Within r2SCAN meta-GGA, Si₃C (P4̄m2) is found to have a mean linear thermal expansion (100 K) of 0.0 ppm/K, a mean linear thermal expansion (200 K) of 1.6 ppm/K, a mean linear thermal expansion (300 K) of 3.0 ppm/K, a mean linear thermal expansion (400 K) of 3.8 ppm/K, a mean linear thermal expansion (500 K) of 4.2 ppm/K and a mean linear thermal expansion (700 K) of 4.7 ppm/K.
CaVF₄ (I4₁md) (evaluated at temperature T = 300 K) was studied in r2SCAN+U, where its cubic forces at classical thermal displacements percent of harmonic equals 22, its four phonon percent of heat carrying phonons scattering equals 15 and its tunnelling percent of conductivity equals 11.
CaSbAsO6 (P-31c) (at 600 K) was studied in r2SCAN meta-GGA, where its cubic forces at classical thermal displacements percent of harmonic equals 17, its four phonon percent of heat carrying phonons scattering equals 6 and its tunnelling percent of conductivity equals 8.
Within r2SCAN meta-GGA, LaIr2Si2 (P4/nmm) is found to have a density of 10.93 g/cm³, an energy above competing phases of 22 meV/atom, a cohesive energy of 6.61 eV/atom and a states at Fermi level of 0.54 per eV per atom.
SrCaSn2O6 (Pmn21) was studied in r2SCAN meta-GGA, where its bulk over shear modulus equals 1.88, its longitudinal sound speed equals 6.84 km/s, its transverse sound speed equals 3.81 km/s, its mean sound speed equals 4.24 km/s, its Debye temperature equals 540 K and its minimum lattice thermal conductivity equals 1.5 W/(m K).
La₃CrTi₃O₁₂ (P1) was studied in r2SCAN+U, where its mean electron mass equals 1.20 m_e.
Within r2SCAN+U, 9R-barium manganite is found to have a theoretical least direct gap of 2.40 eV.
Mg₉GaSn₂ (P4/mmm) was studied in r2SCAN meta-GGA, where its interband ε2 (3 eV) equals 12 and its interband ε2 (5 eV) equals 1.7.
Within r2SCAN+rVV10, LiCu2TaTe4 (P-42m) is found to have a net moment of 0.00 μB/atom.
Within r2SCAN meta-GGA, Cs2Mg(H2P2O7)2·2H2O (P-1) is found to have an elastic constant (C11) of 72.0 GPa, an elastic constant (C12) of 11.2 GPa, an elastic constant (C13) of 7.7 GPa, an elastic constant (C22) of 50.2 GPa, an elastic constant (C23) of 11.1 GPa and an elastic constant (C33) of 52.9 GPa.
Within r2SCAN + SOC, n-type conduction in KMgP (P4/nmm) is found to have a Seebeck coefficient at 900 K (doping 1e+18 per cm³) of -497 μV/K, a Seebeck coefficient at 900 K (doping 1e+19 per cm³) of -307 μV/K and a Seebeck coefficient at 900 K (doping 1e+20 per cm³) of -170 μV/K.
Within HSE06 hybrid DFT, Ti₆In₂N (P3̄m1) is found to have a density of states within about 0.2 eV of the Fermi level of 0.823 states/eV per atom.
Within r2SCAN+rVV10, cubic Mo₃Ga(100)/hexagonal MoP(101̄0) is found to have a work of separation of 3.63 J/m², a shortest distance across of 2.35 Å and a contact potential of -0.71 eV.
Measurements on NbN (Fm-3m) find a plasma energy of 7.17 eV (film, 295 K, Drude-Lorentz fit to published optical spectra). niobium nitride (NbN) (P6̄2m) was studied in r2SCAN meta-GGA, where its plasma frequency equals 3.07 eV, its rms Fermi velocity equals 6.08 ×10⁵ m/s, its resistivity times mean free path equals 34.7 ×10⁻¹⁶ Ω m², its lowest plasma frequency equals 2.99 eV, its highest plasma frequency equals 3.11 eV and its resistivity times mean free path along best axis equals 33.3 ×10⁻¹⁶ Ω m².
Within r2SCAN+rVV10, KPbScCl6 (P-31c) is found to have a field gradient Vzz (Sc) of -0.016 ×10²¹ V/m², a field gradient's asymmetry (Sc) of 0.00, a quadrupole coupling size (Sc) of 0.086 MHz, a highest NQR line (Sc) of 0.018 MHz, a field gradient Vzz (Cl) of -5.52 ×10²¹ V/m² and a field gradient's asymmetry (Cl) of 0.47.
Cd(C₂H₆OS)₂(SCN)₂ (P1̄) was studied in r2SCAN+rVV10, where its bulk modulus equals 15 GPa.